First-principles data

Crystal  Symmetry  System  Theory  Remark  Result  experiment
Ta9O21(PO4)  I-4  -  derived from G0W0@HSE06  -  G0W0 correction to the HSE06 band gap 0.87 eV  -
W(110) bonded to ZrSiO4(101) (zircon structure)  -  -  r2SCAN+rVV10  this method failed a lab check: a work of adhesion's change between two substrates  work of separation W_sep 1.76 J/m²; work of adhesion (lesser of the work of separation and twice the metal surface energy) 1.76 J/m²; θc 123 degrees  -
BaIn2P2  P21/m  -  r2SCAN+rVV10  -  C46 1.7 GPa  -
GaN/amorphous Ge0.9Zn0.1O1.9 interface  -  -  dielectric-dependent PBE0  a learned potential made the glass  theoretical dielectric film band gap (Eg) 6.160 eV  -
PbTaF7  P21/m  conduction electrons  HSE06 + SOC  -  maximum power factor divided by relaxation time at 300 K 6.6 ×10¹⁰ W/(m K² s); maximum power factor divided by relaxation time at 600 K 13 ×10¹⁰ W/(m K² s); maximum power factor divided by relaxation time at 900 K 15 ×10¹⁰ W/(m K² s)  -
CdO (cadmium oxide)  R3m  -  r²SCAN  -  bandgap pressure coefficient αP -0.9 meV/GPa; theoretical slope of Eg versus the natural logarithm of volume 0.10 eV; theoretical rate of change of the minimum vertical gap with the natural logarithm of volume 0.10 eV; incompressibility K 106 GPa  CdO (Fm-3m): bulk modulus = 150 GPa (powder, high-pressure X-ray diffraction)
CaPd4  I4/m  -  r²SCAN  -  per-atom electron population of the occupied Pd(4d) states 9.5; Pd 4d-band center vs. EF (occupied states) -2.21 eV  -
Ca4YAg5  P4/mmm  -  r²SCAN  -  width of the hyperbolic frequency range 0.00 eV; average interband ε₂ between 800 and 2500 nm 15  -
Fd-3m HfMo2(110)/Pbcn BiVO4(010)  -  -  r2SCAN+rVV10  -  closest atomic contact across the interface 2.02 Å; interface dipole barrier -0.806 eV  -
I-42d CdSnP2(110) grown on P-4m2 InGaP2(112) [zincblende (110)], lattice match 3  -  -  r2SCAN+rVV10  not checked against measurements  valence band lineup (film measured from the substrate) 0.06 eV; conduction band lineup (film measured from the substrate) -0.49 eV  -
As4Te3  R-3m  -0.8% biaxial strain in the (0001) plane  r²SCAN  -  cell volume per atom 26.6 Å³ per atom  -
Rb2LaUSe4  P2/m  -  r2SCAN+rVV10  -  electric field gradient Vzz at La 4.45 ×10²¹ V/m²; La-site field-gradient asymmetry parameter 0.22; La NQCC (absolute value) 22.2 MHz; max. NQR freq. (La) 4.73 MHz  -
C4H4BrCuO4PS  P21/c  -  r2SCAN+rVV10 shifted to the HSE06 gap  -  photon energy hν at the 1 per micron onset of direct absorption 3.42 eV; theoretical optical absorption onset relative to Eg 0.14 eV; direct-transition absorption coefficient α(589 nm) 0.00 per μm; limiting efficiency of a 0.5-micrometre-thick solar cell based on the direct absorption spectrum 1.7 %  -
CaPt3Al2  P6/mmm  -  PET-OMat-S (machine-learned potential)  -  lowest optical phonon frequency at Γ (imaginary shown as negative) 29.37 cm⁻¹  -
VP4 (vanadium tetraphosphide)  C2/c  -  r²SCAN  -  ΔE_hull 0.0 meV/atom; cohesion energy 4.09 eV per atom; density ρ 3.51 g/cm^3  -
Sb4Se3S3  Pmc21  holes  r2SCAN + SOC  The undoped crystal's own electrons and holes change the coefficient by 10 μV/K or more up to 10¹⁸ per cm³ at 900 K, and the second set's often at heavier doping and lower temperature too. Those values hang on the gap, and on giving electrons and holes the same relaxation time. r2SCAN usually makes a gap too narrow. HSE06 gives these bands a gap of 1.40 eV  thermoelectric power at 600 K and a carrier density of 1e+18 cm⁻³ 679 μV/K; thermoelectric power at 600 K and a carrier density of 1e+19 cm⁻³ 481 μV/K; thermoelectric power at 600 K and a carrier density of 1e+20 cm⁻³ 284 μV/K; thermoelectric power at 600 K and a carrier density of 1e+21 cm⁻³ 105 μV/K  -
Lu2CoGa4Ge2  I4/mmm  -  r²SCAN  -  cell volume per atom 17.7 Å³ per atom  -
Sr2SbBr (101)  I41/amd  11.6 Å film  HSE  -  surface energy γ 0.36 J/m²  -
Ba(BF4)F  Amm2  -  HSE  -  electronic part of the relative permittivity (εel) 2.08; refractive index 1.44; optical birefringence 0.023; reflectance in the transparent region below the gap 0.033; optical polarizability 6.09 Å³ per formula unit  -
alpha-tin monosulfide  -  -  optB86b-vdW  -  cell volume per atom 24.4 Å³ per atom  volume = 24.54 Å³/atom (diffraction)
ordered Hf0.5Zr0.5O2  Pc  Si_Hf-Si_Hf associate, an ordered alloy  r²SCAN  some electrons of Si_Hf–Si_Hf(-2) may be the host's own  metastable (-/2-) thermodynamic transition level above the valence band edge 3.83 eV  -
Si20C3  Pm-3n  -  HSE  -  theoretical smallest direct gap 0.42 eV  -
ErUC2  R-3m  -  r²SCAN  -  formation energy from the elements -0.48 eV per atom  -
spinel Er2MgSe4  -  Cr_Mg  r2SCAN+rVV10 with HSE06 band edges  -  E_ZPL (electron capture, initial charge +1) 1.47 eV; lattice relaxation energy for electron capture by the +1 charge state 0.39 eV; avg. phonon energy (e⁻ capture at q = +1) 23 meV; lower-bound Huang-Rhys factor for capture of an electron by the defect with charge +1 17.0; classical barrier for nonradiative electron capture in the +1 charge state 0.73 eV; vertical emission energy for radiative electron capture by the +1 state 1.07 eV  -
LaRuAsO  P4/nmm  -  r²SCAN  -  electric field gradient Vzz at O 0.51 ×10²¹ V/m²; O-site field-gradient asymmetry parameter 0.00; O NQCC (absolute value) 0.314 MHz; max. NQR freq. (O) 0.094 MHz  -
Ca5Pd2In  I4/mcm  -  r²SCAN  -  mean net atomic charge of Ca from Bader analysis 1.28 e; mean net atomic charge of Pd from Bader analysis -1.86 e; mean net atomic charge of In from Bader analysis -2.70 e  -
NiPt  P-6m2  -  r²SCAN  -  PDOS(EF) of nickel 3d orbitals per eV per atom of Ni 1.41; PDOS(EF) of platinum 5d orbitals per eV per atom of Pt 0.64  -
Ba3Mg2Ag2Au4  P-3m1  -  r²SCAN  -  electronic DOS at the Fermi energy 0.32 per eV per atom  -
Ca(IO3)2·H2O  P21/c  -  r²SCAN  -  C46 1.0 GPa  -
ErCu4Al8  I4/mmm  dilute Mn solute  r²SCAN  it replaces Cu; with a chemical potential of -0.63 eV for the replaced atom  solution energy referenced to the solute's elemental chemical potential -0.74 eV  -
R-3m SrCN2(01-12) on Fd-3m Ge(110)  -  -  r2SCAN+rVV10  -  work of separation W_sep 0.791 J/m²; closest atomic contact across the interface 2.23 Å; interface dipole barrier -2.98 eV  -
Ag2CdGeS4  Pmn21  -  r2SCANh  -  theoretical E_gap 1.74 eV  Ag2CdGeS4 (orthorhombic): band gap = 2.32 eV